MnP-type NiSi (Pnma): theory against experiment

### Bulk modulus
| source | value | notes |
|---|---|---|
| BLYP | 134 GPa | calculated |
| LDA | 195 GPa | calculated |
| r2SCAN, Reuss's bound at 300 K | 171 GPa | calculated |
| PBE | 166.5 GPa | calculated |
| PET-MAD, Reuss's bound at 300 K, on a structure that the potential relaxed and DFT didn't | 158 GPa | calculated |
| PBE0 | 187 GPa | calculated |
| PET-OMat-S (machine-learned potential) | 164.4 GPa | calculated |
| r2SCAN | 181 GPa | calculated |
| r2SCAN+rVV10 | 185 GPa | calculated |
| vdW-DF-cx | 178 GPa | calculated |
| vdW-DF3-opt2 | 172 GPa | calculated |
| PBEsol | 185 GPa | calculated |
| HSE06 | 167 GPa | calculated |
| r2SCAN+D3 | 186 GPa | calculated |
| experiment | 165 GPa | powder, 300 K, synchrotron X-ray diffraction in a diamond anvil cell |

### Formation energy
| source | value | notes |
|---|---|---|
| PBE+D3 | -0.582 eV/atom | calculated |
| HSE06 | -0.526 eV/atom | calculated |
| vdW-DF2 | -0.229 eV/atom | calculated |
| vdW-DF3-opt2 | -0.511 eV/atom | calculated |
| PBEsol | -0.592 eV/atom | calculated |
| rVV10 | -0.394 eV/atom | calculated |
| HSEsol | -0.6 eV/atom | calculated |
| PBE0 | -0.524 eV/atom | calculated |
| MACE-MPA-0 (machine-learned potential) | -0.511 eV/atom | calculated |
| r2SCAN+D4 | -0.504 eV/atom | calculated |
| LDA | -0.607 eV/atom | calculated |
| r2SCAN | -0.475 eV/atom | calculated |
| rev-vdW-DF2 | -0.503 eV/atom | calculated |
| r2SCANh | -0.501 eV/atom | calculated |
| experiment | -85.9 kJ/mol, or -0.445 eV/atom | formation enthalpy |
| experiment | -89.6 kJ/mol, or -0.464 eV/atom | formation enthalpy, 298 K |

### Debye temperature
| source | value | notes |
|---|---|---|
| PET-OMat-S (machine-learned potential) | 471.4 K | calculated |
| PBEsol | 546.6 K | calculated |
| r2SCAN | 564.1 K | calculated |
| HSE06 | 434.2 K | calculated |
| experiment | 497 K | single crystal, calorimetric, T^3 term of the low-temperature specific heat |

### Melting point
| source | value | notes |
|---|---|---|
| PBEsol | 1258 K | calculated |
| r2SCAN | 1275 K | calculated |
| experiment | 990 °C, or 1263 K | - |
| experiment | 996 °C, or 1269 K | - |

### Heat capacity at 300 K
| source | value | notes |
|---|---|---|
| r2SCAN | 44.4 J/(K mol NiSi) | calculated |
| PBEsol, quasi-harmonic to first order, at constant pressure | 44.4 J/(K mol NiSi) | calculated |
| r2SCAN, quasi-harmonic to first order, at constant pressure, with the electrons' part, if any | 44.4 J/(K mol NiSi) | calculated |
| first-order quasi-harmonic phonons in HSE06 (with r2SCAN's k-mesh correction) | 44.2 J/(K mol NiSi) | calculated |
| experiment | 10.9 cal/(mol K) | heat capacity, 293 K |
| experiment | 45.63 J/(mol K) | heat capacity, 293 K |
| experiment | 45.54 J/(mol K) | heat capacity, 298.15 K, adiabatic calorimetry |
| experiment | 46.3 J/(mol K) | heat capacity, 290 to 373 K |

### Band gap
| source | value | notes |
|---|---|---|
| vdW-DF-cx | 0.00 eV | calculated |
| HSE06 | 0.00 eV | calculated |
| LAK | 0.00 eV | calculated |
| PBEsol | 0.00 eV | calculated |
| vdW-DF-C09 | 0.00 eV | calculated |
| LDA | 0.00 eV | calculated |
| PBE | 0.00 eV | calculated |
| MS-PBEl | 0.00 eV | calculated |
| PBE+D2 | 0.00 eV | calculated |
| PBEsol+DMFT | 0.00 eV | calculated |
| SCAN | 0.00 eV | calculated |
| OFR2 | 0.00 eV | calculated |
| MS2 | 0.00 eV | calculated |
| PW91 | 0.00 eV | calculated |
| experiment | 0 eV | metallic, no gap |

### Volume
| source | value | notes |
|---|---|---|
| r2SCAN, at 300 K with vibrations | 12.03 Å³/atom | calculated |
| HSE12 | 11.71 Å³/atom | calculated |
| PBEsol | 11.81 Å³/atom | calculated |
| PBE | 12.22 Å³/atom | calculated |
| LAK | 12.22 Å³/atom | calculated |
| PET-OMATPES (a learned potential that was trained on r2SCAN), at its own relaxed structure and not DFT's | 11.89 Å³/atom | calculated |
| PBE0 | 11.76 Å³/atom | calculated |
| r2SCAN | 11.9 Å³/atom | calculated |
| vdW-DF3-opt2 | 12.08 Å³/atom | calculated |
| LDA | 11.51 Å³/atom | calculated |
| revPBE+D3 | 11.57 Å³/atom | calculated |
| HSE06+D3 | 11.29 Å³/atom | calculated |
| HSE06 | 11.8 Å³/atom | calculated |
| PBE+D3 | 11.8 Å³/atom | calculated |
| experiment | 12.10 Å³/atom | diffraction |
| experiment | 12.09 Å³/atom | diffraction |
| experiment | 12.15 Å³/atom | diffraction |